Calculated properties

Q: What does DFT (r2SCAN) give for Li₄UO₅ (lithium uranium oxide) [I4/m]?
A: The stiffness matrix element C16 is -24.2 GPa.

Task: estimate the DFT (r2SCAN) result for Yb₄Ru₇Sb₆ (ytterbium ruthenium antimonide) [Im3̄m].
Answer: elastic shear modulus 82.2 GPa, tensile modulus 205 GPa, lateral contraction ratio ν 0.25, ρ_calc 10.9 g/cm^3, bulk modulus under hydrostatic loading 136 GPa and universal anisotropy factor AU 0.01

Task: estimate the DFT (r2SCAN) result for CuNiCo4 [F-43m] (on the lattice of TiNiCo4).
Answer: lowest zone-center optical phonon frequency (negative if imaginary) 38.91 1/cm

Q: What does r²SCAN+U give for GeMnO₆Sn [P4₂nm] (T = 300 K)?
A: The median heat-carrier MFP is 89 nm, the median group velocity of heat-carrying phonons is 4.1 km/s and the τ_median of heat-conducting phonons is 18 ps.

Q: What does r²SCAN+U give for MgMnO₄ (magnesium manganese oxide) [C222₁]?
A: The imaginary part of the dielectric constant due to interband transitions at 0.5 eV is 21, the imaginary part of the dielectric constant due to interband transitions at 0.75 eV is 1.7, the imaginary part of the dielectric constant due to interband transitions at 1 eV is 0.19, the imaginary part of the dielectric constant due to interband transitions at 1.25 eV is 0.11, the imaginary part of the dielectric constant due to interband transitions at 1.5 eV is 0.58 and the imaginary part of the dielectric constant due to interband transitions at 2 eV is 2.1.

Task: estimate the DFT (r2SCAN) result for Au/Re.
Answer: interfacial energy 1.24 J/m2 and separation work per unit interface area 2.39 J/m2

Task: estimate the r²SCAN+U result for Sr₃Fe₂TiO₉ (strontium iron titanium oxide) [P3̄m1].
Answer: magnetic moment 0.53 μB per atom

Task: estimate the DFT (r2SCAN) result for ZrNiSi [Pnma].
Answer: ρ_calc 6.64 g/cm^3, energy above the convex hull of competing phases -36 meV/atom, cohesive energy 5.94 eV per atom and DOS at the Fermi level 0.16 per eV per atom

Task: estimate the r²SCAN+rVV10 result for C₁₆H₁₃NO₃ [P1̄].
Answer: atomic volume 8.9 Å³ per atom

Q: What does DFT (r2SCAN) give for Heusler Pd2ZrAl [Fm-3m]?
A: The atomic volume is 16.6 Å³ per atom.

Task: estimate the DFT (r2SCAN) result for PrPd₂Si₂ (praseodymium palladium silicide) [I4/mmm].
Answer: free-carrier plasma frequency 5.52 eV, root-mean-square Fermi velocity 7.07 ×10⁵ m/s, resistivity–mean free path product (ρλ) 11.7 ×10⁻¹⁶ Ω m², lowest Drude plasma frequency 4.78 eV, ωp,max 6.76 eV and product of bulk resistivity and mean free path (ρ0λ) along the optimal axis 8.21 ×10⁻¹⁶ Ω m²

Experiment gives Th3As4 (I-43d) a band gap of 0.39 eV (experimental value quoted from Schoenes et al.).
Task: estimate the hybrid DFT (HSE06) result for Th₃As₄ (thorium arsenide) [I4̄3d].
Answer: calculated band gap Eg 0.59 eV

Task: estimate the DFT (r2SCAN) result for Na4EuGe2S6 [C2].
Answer: atomic volume 22.8 Å³ per atom

Q: What does r²SCAN+rVV10 give for Cu2WS4 [P-42c]?
A: The magnetic moment is 0.00 μB per atom.

Q: What does r²SCAN+rVV10 give for C₁₁H₉N₅O₆ [P1̄]?
A: The ΔEf is -0.20 eV per atom.

Task: estimate the DFT (r2SCAN) result for Ti₅Au₂C₃ (titanium gold carbide) [R3̄m].
Answer: ρ_calc 8.47 g/cm^3, energy above the convex hull of competing phases 14 meV/atom, cohesive energy 6.11 eV per atom and DOS at the Fermi level 0.69 per eV per atom